Simulation summary

Formula, Space group, Case, Theory, Result, lab value
NiRh, No. 12, -, r2SCAN, interband ε2 (0.5 eV) 106; interband ε2 (0.75 eV) 78; interband ε2 (1 eV) 62; interband ε2 (1.25 eV) 56; interband ε2 (1.5 eV) 44; interband ε2 (2 eV) 29, -
Ru2FeSn, No. 225, "(111) slab, outermost layer half a layer of Fe, subsurface Ru", r2SCAN, tensile surface stress averaged over directions 0.1 N/m, -
Ni3(AsO4)2, No. 64, -, r2SCAN+U, formation energy -1.42 eV/atom, "Ni3(AsO4)2 (phase not stated): formation enthalpy = -1849.3 kJ/mol, or -1.4744 eV/atom (298.15 K)"
U2Ni2Sn, P4/mbm, -, r2SCAN, field gradient Vzz (Ni) 6.06 ×10²¹ V/m²; field gradient's asymmetry (Ni) 0.09; quadrupole coupling size (Ni) 23.7 MHz; highest NQR line (Ni) 11.9 MHz; field gradient Vzz (Sn) 4.63 ×10²¹ V/m²; field gradient's asymmetry (Sn) 0.00, -
CuSn2As3, No. 9, -, r2SCAN+rVV10, net magnetic moment 0.00 μB/atom, -
Hf3SnO8, No. 121, -, r2SCAN, lowest optical phonon at the zone centre (negative if imaginary) 42.11 cm⁻¹, -
Pr4C2Cl5, No. 71, -, r2SCAN, superconducting temperature at other mu star without 4f moments (0.10) 0.52 K; superconducting temperature at other mu star without 4f moments (0.16) 0.11 K, -
TaNiRuZn, No. 216, -, r2SCAN, permittivity at 633 nm (ε1) 11; permittivity at 633 nm (ε2) 26, -
half-Heusler TaCoSn, -, temperature: 300, Boltzmann equation in r2SCAN, "mean lattice thermal conductivity at 300 K by the Boltzmann equation in r2SCAN 23.20 W/(m K); lattice thermal conductivity in its worst direction at 300 K by the Boltzmann equation in r2SCAN 23.20 W/(m K); ratio of the best direction's lattice thermal conductivity to the worst's at 300 K by the Boltzmann equation in r2SCAN 1.00; mean width of the phonons, as a share of their frequency, at 300 K by the Boltzmann equation in r2SCAN 0.50 %; share of the lattice thermal conductivity that is tunnelling between modes at 300 K by the Boltzmann equation in r2SCAN 0.00 %", "thermal conductivity = 5.7 W/(m K) (300 K, less the electrons' part)"
La3YSb2Se2, No. 6, -, PBEsol, formation energy -1.61 eV/atom, -
KLiSe, No. 129, P = 1.5 GPa, PBE0@PBE, calculated band gap 4.55 eV, -
Sc2InGaO6, No. 164, uniaxial [0001] strain of -1%, SG4, lowest optical phonon at the zone centre (negative if imaginary) 68.93 cm⁻¹, -